monoclinic Nd2CoGe2 [C2/m]
functional: r2SCAN
energy above the hull (EAH): 52 meV atom⁻¹
DOS(EF): 0.49 per eV per atom
Sommerfeld parameter γ from the bare DOS at EF: 5.75 mJ/(mol K²)
mass density: 7.47 g/cm³
non-4f contribution to the total magnetic moment: 0.00 μB per formula unit

Mg3AuN [Pm-3m]
functional: r2SCAN
energy above the hull (EAH): 81 meV atom⁻¹
crystal binding energy relative to isolated atoms: 3.33 eV per atom
DOS(EF): 0.26 per eV per atom
Sommerfeld parameter γ from the bare DOS at EF: 3.00 mJ/(mol K²)
mass density: 6.22 g/cm³
formation enthalpy with spin-orbit coupling: -0.667 eV per atom

tetragonal UNI [P4/nmm]
functional: r2SCAN+rVV10
energy above the hull (EAH): 0.0 meV atom⁻¹
crystal binding energy relative to isolated atoms: 5.72 eV per atom
DOS(EF): 0.48 per eV per atom
Sommerfeld parameter γ from the bare DOS at EF: 3.39 mJ/(mol K²)
mass density: 8.74 g/cm³
formation enthalpy with spin-orbit coupling: -1.659 eV per atom

orthorhombic Ca2Ni3Ge5 [Ibam]
functional: r2SCAN
energy above the hull (EAH): 0.0 meV atom⁻¹
crystal binding energy relative to isolated atoms: 4.26 eV per atom
DOS(EF): 0.34 per eV per atom
Sommerfeld parameter γ from the bare DOS at EF: 8.1 mJ/(mol K²)
mass density: 6.17 g/cm³

NiPt [C2/m]
functional: r2SCAN
energy above the hull (EAH): 35 meV atom⁻¹
crystal binding energy relative to isolated atoms: 5.26 eV per atom
DOS(EF): 0.97 per eV per atom
Sommerfeld parameter γ from the bare DOS at EF: 4.58 mJ/(mol K²)
mass density: 16.04 g/cm³
formation enthalpy with spin-orbit coupling: -0.090 eV per atom
expt.: NiPt (P4/mmm): formation enthalpy = -19 kJ/mol (298 K, calorimetry); Pt0.5Ni0.5 (alloy, disordered fcc, Fm-3m): Sommerfeld coefficient = 12.81 mJ/(mol K²) (polycrystal, disordered, low-temperature specific heat)

triclinic Ti5Mo [P-1]
functional: r2SCAN
energy above the hull (EAH): 33 meV atom⁻¹
crystal binding energy relative to isolated atoms: 4.85 eV per atom
DOS(EF): 1.10 per eV per atom
Sommerfeld parameter γ from the bare DOS at EF: 15.54 mJ/(mol K²)
mass density: 5.52 g/cm³

orthorhombic NiPS [Pca2_1]
functional: r2SCAN
energy above the hull (EAH): 28 meV atom⁻¹
crystal binding energy relative to isolated atoms: 4.09 eV per atom
DOS(EF): 0.32 per eV per atom
Sommerfeld parameter γ from the bare DOS at EF: 2.28 mJ/(mol K²)
mass density: 4.73 g/cm³

monoclinic Y6As3PSe2 [C2/m]
functional: r2SCAN
energy above the hull (EAH): 9 meV atom⁻¹
crystal binding energy relative to isolated atoms: 5.44 eV per atom
DOS(EF): 0.27 per eV per atom
Sommerfeld parameter γ from the bare DOS at EF: 7.6 mJ/(mol K²)
mass density: 5.43 g/cm³